Calculated properties

Crystal, Symmetry, Functional, Remark, Formation energy from the elements [eV per atom], measured
lithium vanadium oxide LiV3O4, "Pm-3m, no. 221", r2SCAN, -, -2.4, -
In2Ni4Sb2Ti3Zr, "C2, no. 5", PBEsol, -, -0.5, -
C12N4Si15, "I-43m, no. 217", r2SCAN, -, -0.5, -
TaNbS2, P-31m, r2SCAN, -, -1.0, -
strontium iridium oxide Sr3Ir2O8, "P-6, no. 174", r2SCAN, -, -2.0, -
Hf4Se6SnTe4, "P3m1, no. 156", SG4, doubtful: it includes the strain energy of another functional's geometry, -0.9, -
Ti4MoV3C4, R3m, r2SCAN, -, -0.6, -
lead cadmium telluride Pb3CdTe4, "Pmmm, no. 47", r2SCAN, -, -0.5, -
xenotime-type LuO4P, -, LDA, -, -3.4, "formation enthalpy = -1956 kJ/mol, or -3.378 eV/atom (powder, 298.15 K, oxide-melt solution calorimetry)"
hafnium telluride Hf2Te, "I4/mmm, no. 139", AM05, -, -0.4, -
Ba2KO12SrTa2Ti2, "R-3m, no. 166", r2SCAN, -, -3.3, -
rubidium manganese oxide Rb2Mn3O4, "C2/c, no. 15", PBE+U, -, -1.8, -
Sc-Ru-In compound Sc4Ru3In, "P4/mmm, no. 123", r2SCAN, -, -0.6, -
cesium praseodymium zirconium selenide Cs2Pr2ZrSe6, "C2/m, no. 12", r2SCAN+rVV10, -, -1.9, -
Co-Ga-Al compound Co5Ga4Al, "P4/mmm, no. 123", PBEsol, -, -0.4, -
orthorhombic antiperovskite Ca3OSi, "Pnma, no. 62", HSE06, -, -1.5, -
Sn5Ge2Si3, R3m, LDA, -, 0.1, -
chromium gallium carbide Cr5Ga2C3, "R-3m, no. 166", PBEsol, -, -0.2, -
Al3As4In3Sb2, "Cm, no. 8", MS2, doubtful: it includes the strain energy of another functional's geometry, -0.3, -
Sb4Te3Se3, R3m, r2SCAN+rVV10, -, -0.2, -
zirconium tungsten silicide Zr2W3Si4, "Pnma, no. 62", r2SCAN, -, -0.6, -
C22H32Na2O16, P-1, r2SCAN+rVV10, -, -0.6, -
MoO8PSi7Sr23, "Pm, no. 6", r2SCAN+rVV10, -, -1.5, -
CuSc6SeTe, "P-62m, no. 189", r2SCAN, -, -0.8, -
lanthanum praseodymium gallium hydride LaPr4GaH4, "P-3m1, no. 164", PBEsol, -, -0.4, -
NdB4, P4/mbm, r2SCAN+D4, -, -0.6, "formation enthalpy = -266 kJ/mol, or -0.552 eV per atom (at 298 K)"
zirconium nickel antimonide Zr3Ni3Sb4, "I-43d, no. 220", r2SCAN, -, -0.7, -
calcium lanthanum phosphide CaLa4P5, "Immm, no. 71", r2SCAN+rVV10, -, -1.6, -
Co-Pd compound CoPd5, "C2/m, no. 12", r2SCAN, -, 0.0, -
thallium selenide Tl2Se3, "C2/c, no. 15", r2SCAN+rVV10, -, -0.3, -
BCu2GaS4, "I-4, no. 82", r2SCAN, -, -0.6, -
InAlMoO6, Pbcn, r2SCANh, -, -2.3, -